Q: What does r²SCAN+D4 give for 211 MAX phase AlCV₂?
A: The elastic tensor component C33 is 354 GPa, the elastic tensor component C44 is 162 GPa and the elastic tensor component C66 is 134 GPa.

Task: estimate the r²SCAN with HSE06 band edges result for Ba₂O₉P₂Te (P1̄) (remark: only lower bounds).
Answer: n-type doping limit below the CBM 1.66 eV

Q: What does r²SCAN give for Hf₆In₂Zn (P6̄2m)?
A: The Hf-5d N(EF) per eV per Hf atom is 0.95, the Zn-3d N(EF) per eV per Zn atom is 0.045, the In-5s N(EF) per eV per In atom is 0.024 and the In-5p N(EF) per eV per In atom is 0.19.

Q: What does r²SCAN give for Be₁₇Ca₁₂O₂₉ (F4̄3m)?
A: The bulk/shear modulus ratio is 1.71, the compressional wave velocity is 8.66 km/s, the transverse sound velocity is 4.97 km/s, the average speed of sound is 5.52 km/s, the Debye temperature (ΘD) is 722 K and the minimum lattice thermal conductivity is 2.0 W/(m·K).

Measurements on In (I4/mmm) find a shear modulus of 3.73 GPa (face-centred tetragonal), a Young's modulus of 10.6 GPa (tetragonal (tI2), 298 K), a Poisson's ratio of 0.45 (polycrystal, ultrasonic pulse-echo), a C11 of 44.5 GPa (single crystal, 293 K), a C12 of 40 GPa (single crystal) and a C13 of 40.51 GPa (tetragonal).
Task: estimate the optB88-vdW result for body-centered tetragonal In.
Answer: G_iso 4.55 GPa, E (polycrystalline average) 13.1 GPa, isotropic Poisson ratio ν 0.438, elastic tensor component C11 47.0 GPa, elastic tensor component C12 25.0 GPa and elastic tensor component C13 34.1 GPa

Task: estimate the r²SCAN result for Fe₂P₂Sc (I4/mmm).
Answer: principal component of the electric field gradient at the scandium site -1.88 ×10²¹ V/m², quadrupole asymmetry parameter for scandium 0.00, size of the Sc NMR quadrupolar coupling CQ 9.99 MHz, maximum scandium nuclear quadrupole resonance (NQR) frequency 2.14 MHz, principal component of the electric field gradient at the iron site -0.70 ×10²¹ V/m² and quadrupole asymmetry parameter for iron 0.00

Q: What does r²SCAN + spin-orbit coupling give for O₇Si₂SnZr (C2)?
A: The valence-band spin splitting Δv is 0.00 meV, the conduction-band spin splitting Δc is 0.00 meV and the spin-splitting parameter α of the conduction band is 0.09 eV Å.

Q: What does PBEsol+DMFT at 600 K with a fixed double counting give for AsCrFe (P6̄2m) (double counting: fixed, kelvin: 600)?
A: The magnetic-ion contribution to the states at the poorer edge of the DMFT gap (0 if there is no gap or a wide band sets it) is 0.00 %.